We ran hybrid DFT (HSE06) on C₆H₄Cu₂N₂S₂ (Ama2, no. 40) and found that its calculated E_gap is 2.49 eV.
We ran DFT (r2SCAN) on La₃Pd₂Ag₉ (Immm, no. 71) and found that its distance between nearest silver atoms is 2.73 Å, its Pd–Ag nearest-neighbor distance is 2.85 Å, its La–Pd nearest-neighbor distance is 3.01 Å and its La–Ag nearest-neighbor distance is 3.16 Å.
When Hf₃Bi (Cmcm, no. 63) is calculated with DFT (r2SCAN), the bandgap calculated with spin–orbit coupling (SOC) is 0.00 eV.
We ran DFT (r2SCAN) on Mg₂Ag₂Ga₃ (C2/m, no. 12) and found that its density of states at the Fermi level is 0.26 per eV per atom.
We ran DFT (r2SCAN) on ZnPdTeO₆ (P3̄1c, no. 163) (T/K = 300) and found that its median group velocity vg of the heat carriers in the most thermally resistive direction is 2.0 km/s and its median relaxation time τ of the heat carriers in the most thermally resistive direction is 12 ps.
We ran DFT (r2SCAN) on ordered AgGa₁.₅Al₀.₅ (C2/m, no. 12) and found that its absorptive part of the interband relative permittivity at 0.5 eV is 128, its absorptive part of the interband relative permittivity at 0.75 eV is 107, its absorptive part of the interband relative permittivity at 1 eV is 77, its absorptive part of the interband relative permittivity at 1.25 eV is 56, its absorptive part of the interband relative permittivity at 1.5 eV is 45 and its absorptive part of the interband relative permittivity at 2 eV is 31.
When La₃Pt₄Ge₂ (C2/m, no. 12) is calculated with DFT (r2SCAN), the 46 component of the elastic stiffness tensor in Voigt notation is -4.4 GPa.
We ran DFT (r2SCAN) on SrAu₂P₄ (Fddd, no. 70) and found that its E above hull is 22 meV per atom, its crystal binding energy relative to isolated atoms is 3.68 eV per atom, its mass per unit volume is 6.44 g/cm3 and its SOC-corrected formation energy is -0.511 eV per atom.
When the Naᵢ defect in double perovskite NaCa₂IO₆ (at the chemical potentials of the host's decomposition phases) is calculated with r²SCAN with HSE06 band edges (remark: further charges may be stable), the defect formation energy at the valence band maximum (q = +1) is -0.59 eV.
When VMnCd (I4mm) is calculated with DFT (PBEsol), the lowest zone-center optical phonon frequency (negative if imaginary) is 122.3 cm-1.
We ran DFT (r2SCAN) on La₃Ag₂In (P4/mmm, no. 123) and found that its average atomic basin volume of lanthanum from Bader analysis is 25.5 Å3, its average atomic basin volume of silver from Bader analysis is 30.7 Å3 and its average atomic basin volume of indium from Bader analysis is 35.2 Å3.
When black orthorhombic cesium lead triiodide is calculated with revPBE+D3, the enthalpy of formation is -1.01 eV per atom. In experiments on it, the formation enthalpy is -538.9 kJ/mol (solution calorimetry in DMSO).
When Sr3As2 (P-3m1) is calculated with hybrid DFT (HSE06) (remark: doubtful: it relaxed to a cell whose proportions differ from the given one's by over 8%), the volume per atom is 33.7 Å³/atom.
When the F(I) defect in scandium iodide (ScI₃) (R3̄, no. 148) (defect formation energy minimized over growth conditions) is calculated with r²SCAN+rVV10 with HSE06 band edges, the defect formation energy at the valence band maximum (q = 0) is 0.51 eV.
We ran DFT (r2SCAN) on SrTiN₂ (R3̄m, no. 166) and found that its enthalpy of formation is -1.37 eV per atom.
When BaYMn₂S₅ (P4/mmm, no. 123) is calculated with DFT (r2SCAN), the largest local spin moment inside an integration sphere is 3.83 μB.